DFT results

r2SCAN run on BiSrK [P6_3/mmc] finished: magnetization M = 0.00 μB/atom
PBEsol run on MnCdSeTe [R3m] (remark: not the ground state) finished: volume = 28.8 Å³/atom
r2SCAN run on emplectite CuBiS2 finished: shear modulus = 26 GPa, E-modulus = 67 GPa
r2SCAN+U run on MnF3 [C2/c] finished: shear modulus = 23 GPa, E-modulus = 54 GPa
LDA run on rock-salt ScSe finished: ΔEf = -1.78 eV per atom
r2SCAN+U run on Li10Ni27Sn3O40 [P1] (remark: the magnetic order is undecided) finished: largest site-resolved magnetic moment = 1.70 μB
r2SCAN run on Ga8CuPt3 [Pm-3m] finished: width of the photon-energy range with indefinite permittivity = 0.00 eV, metric chroma (C*) = 22, color coordinate L* = 84, a* = 6, color coordinate b* = 21, minimum plasma frequency over polarization directions = 7.38 eV
r2SCAN+rVV10 run on Sr3Ru(CN)4 [P-1] (remark: without LO-TO splitting) finished: ω_max(Γ) = 1909 cm⁻¹
rev-vdW-DF2 run on Si2Te [Cmcm] finished: theoretical density = 3.94 g cm⁻³, DOS(EF) = 0.16 per eV per atom
r2SCAN+D4 run on AlOCl [Pmmn], orbitals: Al Cl O finished: energy cost of exfoliation per unit area (ΔE_exf) = 12.1 meV/Å^2, Al s-orbital character of the VBM in the freestanding monolayer = 0.0 %, Al p contribution to the monolayer valence band maximum = 0.0 %, Cl s-orbital character of the VBM in the freestanding monolayer = 0.0 %, Cl p contribution to the monolayer valence band maximum = 99 %, O s-orbital character of the VBM in the freestanding monolayer = 0.0 %
PBEsol run on L10 PtZn [P4/mmm] finished: theoretical density = 15.49 g cm⁻³, avg. NN distance rNN = 2.651 Å, a-axis lattice constant = 2.838 Å, lattice constant c = 3.466 Å, average distance from the Pt site to its 12 nearest neighbors = 2.714 Å [lab value: a = 2.864, c = 3.51 Å (diffraction)]
r2SCAN run on Heusler AlAu2Sc finished: flat-surface solar absorptance = 36 %, plasmonic figure of merit −ε′/ε″ at 633 nm = 0.79, reflectance at 633 nm = 66 %, visible light transmittance of a film 10 nm thick = 37 %, difference in %R between polarizations (λ = 633 nm) = 0 points, ratio of the second-largest to the largest principal plasma energy = 1